Simulation summary

Ba2Lu2O5 (space group #46); hybrid DFT (HSE06); calculated least direct gap 3.80 eV; calculated band gap with spin-orbit coupling 3.75 eV
Na2(BF4)F (space group #141); hybrid DFT (HSE06); calculated least direct gap 8.66 eV; calculated band gap with spin-orbit coupling 8.65 eV
Rb3LiPtO4 (space group C2/c); hybrid DFT (HSE06); calculated least direct gap 1.53 eV
Li2GeO3 (space group Cmc21); PBE+D3; calculated least direct gap 3.79 eV; vs measured: optical gap = 6.0 eV